In experiments on RbAu(IO3)4 (C2), the band gap is 2.5 eV. RbAu(IO3)4 (space group C2) was studied in HSE06, where its theoretical minimum direct band gap equals 3.75 eV, its theoretical band gap with SOC equals 3.77 eV and its theoretical smallest direct gap including spin–orbit coupling (SOC) equals 3.79 eV.
Ag3BO3 (space group R-3c) was studied in HSE06, where its theoretical minimum direct band gap equals 2.35 eV and its theoretical band gap with SOC equals 2.21 eV.